First-principles data

## LaSc5Ru4 (P4/mmm)
r2SCAN meta-GGA results
occupation n_4d per Ru atom: 7.6
mean energy of the filled ruthenium 4d states measured from the Fermi level: -1.79 eV

## AgCNH2S2 (I-42d)
r2SCAN meta-GGA results
Raman shift of the strongest line: 612 cm⁻¹
percent area of the most intense Raman band: 17
scattering efficiency of the strongest Raman-active phonon: 560 ×10⁻⁹ per cm per sr
Raman scattering efficiency dS/dΩ summed over all modes: 3300 ×10⁻⁹ per cm per sr
average electronic permittivity εel: 5.03

## strontium zinc oxide (SrZnO2) (Pnma), O 1s
HSE06 hybrid DFT results
EB referred to the valence-band maximum (VBM): 526.67 eV

## MgBrCl (P21/m)
r2SCAN+rVV10 results
E_above_hull: 6 meV per atom
cohesive energy per atom: 3.50 eV per atom
ρ_calc: 3.15 g cm⁻³

## CaUGe2O7 (C2)
r2SCAN+U results
E_above_hull: 45 meV per atom
ρ_calc: 5.52 g cm⁻³

## Hf2GaC (P63/mmc)
r2SCAN meta-GGA results
temperature coefficient of resistance (TCR) at 300 K: 0.37 % per K
electrical resistivity at 77 K: 3.4 μΩ-cm
8 nm wire resistivity at 300 K along the best of three axes: 25 μΩ-cm
current-weighted average electron MFP ⟨ℓ⟩ at 300 K: 9.8 nm
Drude momentum relaxation time at 300 K: 14 fs
electronic thermal conductivity from the Wiedemann–Franz law at 300 K: 38 W m-1 K-1

## SrZn4 (I4/mmm)
r2SCAN meta-GGA results
shear modulus G: 23.8 GPa
Young's modulus: 62.5 GPa
Poisson ratio (ν): 0.31
ρ_calc: 5.79 g cm⁻³
K: 55.4 GPa
universal elastic anisotropy index: 1.0

## Cs2Se5 (C2/m)
r2SCAN+rVV10 results
Cs-site Vzz: -5.76 ×10²¹ V/m²
EFG asymmetry parameter η at the Cs site: 0.03
Cs quadrupolar coupling constant CQ (absolute value): 0.477 MHz
highest ν_NQR(Cs): 0.102 MHz

## Y3Au4Ge2 (C2/m)
r2SCAN meta-GGA results
PDOS(EF) of yttrium 4d orbitals per eV per atom of Y: 0.38
PDOS(EF) of gold 5d orbitals per eV per atom of Au: 0.053
PDOS(EF) of germanium 4s orbitals per eV per atom of Ge: 0.011
PDOS(EF) of germanium 4p orbitals per eV per atom of Ge: 0.32

## Rb6Au2OF (R-3m)
r2SCAN+rVV10 results
average volume per atom: 32.2 Å³ per atom

## Y2Hf2O5Se2 (I4/mmm), O-site vacancy (V_O), site 8g at 0 0.5 0.1, in the growth that favours it most
r2SCAN with HSE06 band edges results
remark: further charges may be stable
E_form (EF at midgap): 1.09 eV

## BaTiSe3 (Cc)
r2SCAN+rVV10 shifted to the HSE06 gap results
zero-frequency electronic refractive index: 3.34
ε_inf: 11.2
n(589 nm): 3.44
Δn (long-wavelength limit): 0.599
birefringence at a wavelength of 589 nm: 0.219
threshold energy for direct absorption of 1 per micrometer: 0.95 eV
lab value: BaTiSe3 (P31c): refractive index = 4.1 (along c, polarised FTIR with ellipsometry)

## Sr2SnBiAs (P21/m)
r2SCAN+rVV10 results
average volume per atom: 34.8 Å³ per atom

## La3Cu2In (P4/mmm)
r2SCAN meta-GGA results
mean ε2 over 800–2500 nm (interband only, no Drude term): 32

## Ti2SnO6 (P-31m), Al-for-Sn substitution (Al_Sn), in the growth that favours it most
r2SCAN with HSE06 band edges results
E_form (EF at midgap): 1.46 eV

## KSnTa2O6 (Fm-3m)
DFT (PBEsol) results
frequency of the lowest Γ-point optical mode (negative values denote imaginary frequencies): -70.53 cm⁻¹

## AgHg2AlSe4 (I-42m)
r2SCAN+rVV10 results
average volume per atom: 26.6 Å³ per atom

## C6H8BaO10S2 (P-1)
r2SCAN+rVV10 results
m*_DOS (electrons): 10 m_0
Nc at 300 K: 8.2e+20 per cm³
spacing of the two lowest CBs: 0.29 eV
mh*: 13 m_0
hole DOS mass mdh: 9.6 m_0
effective density of states in the valence band at 300 K: 7.5e+20 per cm³

## CaSnO3 (R-3), interstitial Sn, in the growth that favours it most
r2SCAN with HSE06 band edges results
remark: further charges may be stable
E_form (EF at midgap): 2.22 eV

## Ti1.5Cr0.5AlC (P63/mmc), random alloy
r2SCAN meta-GGA results
mean separation between nearest-neighbor titanium and carbon atoms: 2.09 angstrom
mean separation between nearest-neighbor chromium and carbon atoms: 2.03 angstrom

## HoNbO4 (C2/c)
r2SCAN meta-GGA results
formation energy from the elements: -3.49 eV per atom

## KRhPu2S4 (Cmcm)
r2SCAN meta-GGA results
average Bader volume of K: 20.3 Å3
average Bader volume of Rh: 19.0 Å3
average Bader volume of Pu: 19.9 Å3
average Bader volume of S: 27.2 Å3

## Cr(NH3)2HP2O7·3H2O (P-1)
r2SCAN+U+rVV10 results
elastic modulus c24: 6.7 GPa
elastic modulus c25: -3.1 GPa
elastic modulus c26: -1.4 GPa
elastic modulus c34: -2.0 GPa
elastic modulus c35: 1.9 GPa
elastic modulus c36: 4.4 GPa

## a-O0.6La0.2Al0.2, Te-for-Al substitution (Te_Al)
HSE06 hybrid DFT results
remark: this method missed its lab check; a learned potential made the glass
standard deviation of the site distribution of vertical levels for the +3 to +2 transition, referenced to the valence band top: 0.51 eV
standard deviation of the site distribution of vertical levels for the +2 to +1 transition, referenced to the valence band top: 0.42 eV
standard deviation of the site distribution of vertical levels for the 0 to +1 transition, referenced to the valence band top: 0.41 eV

## Ba5As2O2 (Ima2)
r2SCAN+rVV10 and r2SCAN results
vibrational frequency with the highest IR intensity: 227 cm⁻¹
integrated IR intensity (strongest peak): 904 km/mol
combined IR intensity of all vibrational modes: 4649 km/mol
highest polar longitudinal optical phonon frequency: 386 cm⁻¹

## CsNaIn2Bi2 (P-3m1)
HSE06 hybrid DFT results
calculated bandgap energy: 0.00 eV

## LaHfO2(AsO4) (Pc)
r2SCAN+rVV10 results
ρ_calc: 7.14 g cm⁻³
energy relative to the most stable decomposition products: 45 meV per atom
cohesive energy per atom: 6.47 eV per atom

## BaSrPtBr (P21/m), on the lattice of BaSrPtI
HSE06 hybrid DFT results
remark: without LO-TO splitting
ω_max(Γ): 127 cm⁻¹

## CaGaO(BO3) (Ccc2), Si-for-Ga substitution (Si_Ga), in the growth that favours it most
r2SCAN with HSE06 band edges results
E_form (EF at midgap): -0.49 eV

## ZnSiP (Cm), at 600 K
r2SCAN+rVV10 results
50% thermal conductivity accumulation frequency: 122 cm⁻¹
90% thermal conductivity accumulation frequency: 217 cm⁻¹

## HfTa2Co4Ge2Si2 (Immm)
PBEsol+DMFT results
highest long-lived on-site d-electron moment in the paramagnetic (PM) phase: 0.118 Bohr magnetons
largest instantaneous d-electron local moment: 1.389 Bohr magnetons
quasiparticle mass enhancement: 1.252

## Y2Cu2O5 (Pna21)
r2SCAN meta-GGA results
average Bader volume of Y: 12.5 Å3
average Bader volume of Cu: 11.5 Å3
average Bader volume of O: 14.0 Å3